Calculated properties

At the r2SCAN+rVV10 level, Fm3̄m Rb₂S(110) covered by Cmcm ScGe₂(010) shows a shortest distance across of 2.32 Å and an interface dipole of 3.20 eV.
According to HSE06+SOC, In₄SnS₈ (R3m) has a undoped Seebeck coefficient (900 K) of -573 μV/K.
At the GW (G0W0 from r2SCAN) level, Sr₃CoInO₆ (R3̄c) shows a computed least direct gap of 3.51 eV, a quasiparticle weight at valence top of 0.70, a computed band gap with spin-orbit coupling of 3.44 eV and a computed least direct gap with spin-orbit coupling of 3.47 eV.
At the r²SCAN level, Ce2InS5 (Pbam) shows a states at the Fermi level per eV per atom of its element (Ce 5d) of 0.052, a states at the Fermi level per eV per atom of its element (Ce 4f) of 3.20, a states at the Fermi level per eV per atom of its element (In 5s) of 0.007, a states at the Fermi level per eV per atom of its element (In 5p) of 0.007 and a states at the Fermi level per eV per atom of its element (S 3p) of 0.028.
According to r²SCAN, Y₃Ir₂Sn₄ (C2/m) has a plasma frequency of 2.82 eV, a rms Fermi velocity of 4.26 ×10⁵ m/s, a resistivity times mean free path of 28.5 ×10⁻¹⁶ Ω m², a lowest plasma frequency of 2.12 eV, a highest plasma frequency of 3.21 eV and a resistivity times mean free path along best axis of 21.8 ×10⁻¹⁶ Ω m².
At the GGA-PBEsol level, Mn2SeTe (Cm) shows a volume of 25.5 Å³ per atom.
At the r2SCAN+rVV10 level, C₁₁H₈Cl₂N₂OS (P1̄) shows an energy above hull of 299 meV/atom, a cohesive energy of 4.99 eV/atom and a density of 1.67 g/cm³.
According to r²SCAN, Ba₂LaTaO₆ (C2/m) (-2% biaxial strain in the (001) plane) has an energy relative to the unstrained cell of 7.442 meV/atom and a mean in-plane stress, positive in tension of -3.730 GPa.
At the r²SCAN level, Sr₂Pd₄Zn₅ (Fmmm) shows a shear modulus of 32.2 GPa, a Young's modulus of 84.8 GPa, a Poisson ratio of 0.32, a density of 7.18 g/cm³, a hydrostatic bulk modulus of 74.8 GPa and a universal anisotropy index of 0.46.
At the r2SCAN+rVV10 level, LaCm₃O₄Br₄ (Amm2) shows a mean Bader basin volume (La) of 19.0 Å³, a mean Bader basin volume (Cm) of 18.1 Å³, a mean Bader basin volume (O) of 12.1 Å³ and a mean Bader basin volume (Br) of 31.0 Å³.
At the r²SCAN level, AgAs2O6 (C2/m) shows an electron density of states mass of 2.3 m_e, an effective density of conduction states at 300 K of 9e+19 per cm³, a distance to the next conduction band of its spin of 2.61 eV, a hole mass of 1.3 m_e, a hole density of states mass of 3.4 m_e and an effective density of valence states at 300 K of 1.6e+20 per cm³.
At the r²SCAN level, La₂Ag₃InAl₄ (P4̄m2) shows a wavelength (dip in reflectance) of 720 nm and a reflectance (dip in reflectance) of 50 %.
At the r²SCAN level, V₄MnRu₅ (P4/mmm) shows an absorption of a small sphere in water (400 to 700 nm) of 6.7 μm²/μm³ and an absorption of a small sphere in water (700 to 1350 nm) of 2.9 μm²/μm³.
At the r²SCAN level, CrCoAs (P6̄2m) shows a permittivity at 633 nm (ε1) of 12 and a permittivity at 633 nm (ε2) of 21.
According to r²SCAN, cubic Nb₃Sn has a mean Bader charge (Nb) of 0.33 e and a mean Bader charge (Sn) of -0.98 e.
According to r²SCAN, HfTiCu2Ge4 (P4mm) (remark: metallic, and in good metals electrons carry most of the heat) has an electronic thermal conductivity by Wiedemann Franz at 300 K of 26 W/(m K), a bulk over shear modulus of 1.68, a longitudinal sound speed of 5.17 km/s, a transverse sound speed of 2.98 km/s, a mean sound speed of 3.31 km/s, a Debye temperature of 395 K and a minimum lattice thermal conductivity of 1.0 W/(m K).
According to r2SCAN+rVV10 with HSE06 band edges, Fm3̄m PaAs(100) on a C2/m As₂Te₃(100) substrate (remark: this method failed a lab check: a barrier's change between two metals on one substrate) has an electron barrier of -0.10 eV and a hole barrier of 0.76 eV.
At the r²SCAN level, HfTa₃C₄ (Pm3̄m) shows an interband ε2 (3 eV) of 5.8 and an interband ε2 (5 eV) of 14.
According to r²SCAN, Ga3VO7 (R3m) has a refractive indices for light polarised (across c) of 1.970 and a refractive indices for light polarised (along c) of 1.969.
According to strained cells' levels (r2SCAN, without spin-orbit coupling), CaY2Te4 (P2/m) has a holes' deformation potential of 1.8 eV.
According to r2SCAN+rVV10, Fr₂NbI₂Br₄ (I4/mmm) has an other spins edge below the valence band top of 1.26 eV and an other spins edge above the conduction band bottom of 0.46 eV.
At the r²SCAN level, ZrMn4B2 (Cmmm) shows a largest spin moment within a sphere of 2.95 μB.
At the HSE level, La₁₆Ni₈O₃₃ (I4̄) shows a sizes of the largest moments within atomic spheres (Ni) of 1.57 μB.
At the r2SCAN+D3(BJ) level, Si substituting for Al (5-fold site) in Y3Ag3Al8 (C2/m) (1 in 16) shows a substitution energy of 0.18 eV.
According to r2SCAN+rVV10, non-crystalline Sn–In–W–O (17.7 at.% Sn, 14.3 at.% In, 2.8 at.% W and 65.2 at.% O) (remark: a learned potential made the glass) has a Cahill-Pohl minimum thermal conductivity at 300 K of 0.88 W/(m K), a Cahill-Pohl minimum thermal conductivity at high temperature of 0.97 W/(m K), a longitudinal speed of sound of 4.78 km/s and a transverse speed of sound of 2.45 km/s.
According to r²SCAN, Pr₆Fe₁₃Tl (I4/mcm) has a states at the Fermi level per eV per atom of its element (Pr 5d) of 0.83, a states at the Fermi level per eV per atom of its element (Fe 3d) of 0.53, a states at the Fermi level per eV per atom of its element (Tl 6s) of 0.037 and a states at the Fermi level per eV per atom of its element (Tl 6p) of 0.62.
At the r2SCAN+rVV10 and r2SCAN level, CsTbS2 (R-3m) shows an electron Frohlich coupling of 1.87, an electron polaron binding of 63 meV, an electron polaron mass of 0.70 m_e, a hole Frohlich coupling of 2.42, a hole polaron binding of 82 meV and a hole polaron mass of 1.4 m_e.
At the r2SCAN+U level, SrVO₃ (P4/mbm) shows a shear modulus of 109 GPa and a Young's modulus of 272 GPa. Experiment gives SrVO3 (Pm-3m) a shear modulus of 90 GPa and a Young's modulus of 224 GPa.
According to r2SCAN+U, MnSn2NbO8 (Cmmm) has a volume of 11.6 Å³ per atom.
At the r²SCAN level, Y₃Fe₇B₂ (R3̄m) shows a volume of 14.2 Å³ per atom.
At the r2SCAN with HSE06 band edges level, Va_F in Pr₅Si₂O₈(SeO₃)₃F (P1̄) (in the growth that favours it most) (remark: further charges may be stable) shows a formation energy with Fermi level at valence band top (charge +1) of -2.00 eV.
At the r²SCAN level, Sr₂AgFe₂N₃ (C2/c) shows a bulk over shear modulus of 1.86, a longitudinal sound speed of 4.99 km/s, a transverse sound speed of 2.79 km/s, a mean sound speed of 3.11 km/s, a Debye temperature of 367 K and a minimum lattice thermal conductivity of 0.92 W/(m K).